DFT results

| Compound | Space group | Theory | Energy of formation [eV per atom] | measured |
|---|---|---|---|---|
| Zn$_2$TaN$_3$ | Cmc2$_1$ | r2SCAN meta-GGA | -0.7 | - |
| SrNbO$_2$N | P4$_2$/mcm | r2SCAN meta-GGA | -2.5 | - |
| N6 Nb1 W1 Zr4 | Pm | r2SCAN meta-GGA | -1.5 | - |
| VRuIrAl | F-43m | r2SCAN meta-GGA | -0.7 | - |
| ZrRhBi | F-43m | MACE-MPA-0+D3(BJ) (machine-learned potential) | -0.7 | - |
| BeGeN$_2$ | P-4m2 | r2SCAN meta-GGA | -0.8 | - |
| MnP-type NiSi | - | revTPSS | -0.6 | formation enthalpy = -86.3 kJ/mol |
| ordered Mg$_{0.25}$Cd$_{0.5}$Zn$_{0.25}$Te | I-4 | r2SCAN meta-GGA | -0.7 | - |